{"compound": "Cs2PaNpS4", "space_group": "P2/m, #10", "method": "r²SCAN+rVV10", "computed band gap [eV]": 0.00}
{"compound": "TlCr5Se8", "space_group": "C2/m, #12", "method": "revPBE+D3", "remark": "D3 may have made this false", "computed band gap [eV]": 0.20}
{"compound": "Ni2BeSi2", "space_group": "P-3m1", "method": "r2SCAN meta-GGA", "computed band gap [eV]": 0.00}
{"compound": "BaRuInP", "space_group": "P4/nmm, #129", "method": "HSE06 hybrid DFT", "computed band gap [eV]": 0.00}
{"compound": "beta-HgS", "space_group": "F-43m", "system": "+3% biaxial strain in the (001) plane", "measured": "HgS (F-43m): optical gap = 0.54 eV (film, absorption edge from transmission and reflection)", "method": "LDA+SOC", "computed band gap [eV]": 0.00}
{"compound": "SrTiSi3O9", "space_group": "P-6c2, #188", "method": "HSE06 hybrid DFT", "computed band gap [eV]": 5.02}
{"compound": "Mn2CrV3(PO4)6", "space_group": "P1", "method": "HSE06 hybrid DFT", "computed band gap [eV]": 1.78}
{"compound": "Fe5Ge3", "space_group": "Cmcm, #63", "method": "r2SCAN meta-GGA", "computed band gap [eV]": 0.00}